When mobile electrons in Mg5SrSb4 (space group P-3m1, no. 164) is calculated with r2SCAN + SOC (remark: The undoped crystal's own electrons and holes change the coefficient by 10 μV/K or more up to 10¹⁹ per cm³ at 900 K, and the second set's often at heavier doping and lower temperature too. Those values hang on the gap, and on giving electrons and holes the same relaxation time. r2SCAN usually makes a gap too narrow. HSE06 gives these bands a gap of 0.71 eV), the Seebeck coefficient at 300 K and a carrier concentration of 1e+18 cm⁻³ is -516 μV K⁻¹, the Seebeck coefficient at 300 K and a carrier concentration of 1e+19 cm⁻³ is -319 μV K⁻¹, the Seebeck coefficient at 300 K and a carrier concentration of 1e+20 cm⁻³ is -133 μV K⁻¹ and the Seebeck coefficient at 300 K and a carrier concentration of 1e+21 cm⁻³ is -20 μV K⁻¹. We ran DFT-PBEsol on Cu3CoCd4 (space group P4/mmm, no. 123) and found that its magnetization M is 0.1 μ_B/atom. When Zr2NiN2 (space group I4/mmm, no. 139) is calculated with DFT-r2SCAN, the single-crystal elastic constant C11 is 418 GPa, the single-crystal elastic constant C12 is 173 GPa, the single-crystal elastic constant C13 is 134 GPa, the single-crystal elastic constant C33 is 446 GPa, the single-crystal elastic constant C44 is 114 GPa and the single-crystal elastic constant C66 is 203 GPa. We ran r2SCAN+rVV10 on C18H30O2 (space group P-1, no. 2) and found that its n-type DOS effective mass is 2.6 m_0, its N_c at 300 K is 1e+20 cm⁻³, its E_CB2 − E_CB1 is 0.61 eV, its hole mass is 3.6 m_0, its density-of-states mass m_d* for holes is 3.9 m_0 and its effective valence band density of states (300 K) is 1.9e+20 cm⁻³. We ran DFT-PBEsol on VNbTa4N6 (space group P-6, no. 174) (remark: doubtful) and found that its ρ_ph(300 K) in the ab plane is 28.31 μΩ cm, its e-ph resistivity at 300 K (I ∥ c) is 23.83 μΩ cm, its λ_ep is 0.111 and its electron mean free path at 300 K is 20.20 nm. We ran r2SCAN+rVV10 on La6GeSe5 (space group C2/m, no. 12) and found that its maximum ρλ over the transport axes is 19.3 ×10⁻¹⁶ Ω m². When the (010) surface of Ag5Pd (space group Cmmm, no. 65) (film 12.0 angstroms in thickness) is calculated with DFT-r2SCAN, the electronic density of states near the Fermi level (within about 0.2 eV) is 0.257 states/eV per atom. When PdCaBaO3 (space group C2/m, no. 12) is calculated with DFT-r2SCAN, the average energy of the polar longitudinal-optic modes is 46 meV. We ran r2SCAN+rVV10 on Re2RbO4F7 (space group P2/c, no. 13) and found that its nearest-neighbour bond length d(Re–O) is 1.68 Å, its nearest-neighbour bond length d(Re–F) is 1.86 Å and its nearest-neighbour bond length d(Rb–F) is 2.84 Å. We ran r2SCAN+rVV10 on Dy6FeSb2 (space group P-62m) and found that its nearest-neighbour bond length d(Dy–Fe) is 2.83 Å and its nearest-neighbour bond length d(Dy–Sb) is 3.19 Å. When scheelite strontium tungstate is calculated with DFT-r2SCAN, the percent expansion of the a axis for 1% volume expansion is 0.28 and the percent change in lattice parameter c per 1% change in volume is 0.43. When ZnPt2Ba4 (space group Cm, no. 8) is calculated with DFT-r2SCAN, the heat of formation is -0.6 eV per atom. When interstitial H in Zn16S17 (space group C2) is calculated with r2SCAN, against HSE06's band edges, the donor ionization energy is 0.93 eV, the acceptor ionisation energy (E_A − E_V) is 1.88 eV, the depth of the defect's deepest level from the nearer band edge is 0.93 eV and the formation energy of interstitial H⁺ with the Fermi level at the valence band maximum is 0.00 eV. When PtPd3Fe2 (space group Cmcm, no. 63) is calculated with DFT-r2SCAN, the platinum site moment is 0.38 Bohr magnetons. We ran r2SCAN+rVV10 on AlPt2Ba2 (space group R-3m, no. 166) and found that its barium 5p occupation number per atom is 6.0, its E_F-referenced center of mass of the occupied Ba 5p partial DOS is -14.12 eV, its platinum 5d occupation number per atom is 9.2, its E_F-referenced center of mass of the occupied Pt 5d partial DOS is -3.39 eV, its aluminum 3p occupation number per atom is 2.3 and its E_F-referenced center of mass of the occupied Al 3p partial DOS is -3.61 eV. When SnCuZr (space group Pnma, no. 62) is calculated with DFT-PBEsol, the unit cell dimension a is 6.616 Å, the unit-cell parameter b is 4.315 Å, the lattice parameter c is 7.650 Å, the ρ is 8.318 g/cm3 and the avg. NN distance r_NN is 2.673 Å. Measurements on it find a = 6.628 Å (experimental cell quoted from ICSD 190123, on the paper's own axes). When IrTi8Al15O40 (space group P1, no. 1) (gap: HSE06, wavelength: 589, thickness: 500) is calculated with r2SCAN with independent particles and HSE06's gap, at long wavelengths, the independent-particle refractive index in the long-wavelength limit is 1.97 and the IPA birefringence Δn(0) in the static limit is 0.125. We ran HSE06 + SOC on free holes in lithium trihydrogen selenite (Li(H2SeO3)(HSeO3)) (space group Pc, no. 7) and found that its maximum PF/τ at 300 K is 8.4 ×10¹⁰ W/(m K² s), its maximum PF/τ at 600 K is 13 ×10¹⁰ W/(m K² s) and its maximum PF/τ at 900 K is 13 ×10¹⁰ W/(m K² s). We ran DFT-r2SCAN on SnLi5As3 (space group C2/c, no. 15) and found that its solar absorptance of an opaque sample is 70 %, its visible light transmission (VLT) through a 10 nm film is 55 %, its hyperbolic window width is 0.00 eV and its average interband ε₂ between 800 and 2500 nm is 8.0. We ran r2SCAN+U on TiNiZnO4 (space group Imma, no. 74) (remark: without LO-TO splitting) and found that its highest Γ-point phonon frequency is 696 cm-1. When a TaNi2(001)/MgO(100) junction is calculated with r2SCAN+rVV10 (remark: this method failed a lab check: work of separation), the interface separation energy is 0.909 J m-2. When ScMnF6 (space group C2/c, no. 15) is calculated with r2SCAN+U, the cell volume per atom is 14 Å3/atom. When Ru5WTa6 (space group Immm, no. 71) is calculated with DFT-r2SCAN, the ε″ (interband, 3 eV) is 28 and the ε″ (interband, 5 eV) is 14. When InCuPdHf (space group F-43m, no. 216) is calculated with DFT (LDA), the heat of formation is -0.5 eV per atom.